At the r2SCAN meta-GGA level, tetragonal KLiZnS₂ (I4̄m2) shows a volume per atom of 21 Å³ per atom.
At the CHGNet 0.3.0 (machine-learned potential) level, zinc-blende InP (F4̄3m) (ε_[001] = +3%, uniaxial) shows a volume per atom of 27 Å³ per atom. Measurements on unstrained InP (F-43m) find a volume of 25.27 Å³/atom (diffraction).
At the r2SCAN meta-GGA level, Rb3Ga4Al5 (I-4m2) shows a volume per atom of 26 Å³ per atom.
According to r2SCAN meta-GGA, EuGe2-type CaSi2 (P-3m1) has a volume per atom of 21 Å³ per atom. Experimentally, it has a volume of 22.25 Å³/atom (diffraction).
According to r2SCAN meta-GGA, Co3Fe3O8 (C2/m) has a volume per atom of 10 Å³ per atom.
According to DFT (PBEsol), chalcopyrite CuGaTe₂ (I4̄2d) has a volume per atom of 27 Å³ per atom.
According to RPBE, CaC₂-I (pressurized to 5 GPa) has a volume per atom of 15 Å³ per atom. When CaC2 (P-1) at ambient pressure is measured, the volume is 16.32 Å³/atom (diffraction).
According to r2SCAN meta-GGA, Cu2BeSiSe4 (Pmn21) has a volume per atom of 20 Å³ per atom.